r²SCAN+rVV10 shifted to the HSE06 gap gives C13H13ClO5 in C2, monoclinic a refractive index n_c at 589 nm of 1.58, a refractive index at 589 nm for light polarized along b of 1.85 and a RI (589 nm, ⊥ bc plane) of 2.05.

HSE gives titanium diselenide in Fd-3m, cubic a theoretical energy gap of 0.00 eV. Experimentally, TiSe2 (1T, normal state (1x1x1), P-3m1) has a band gap of 0.08 eV (300 K, ARPES).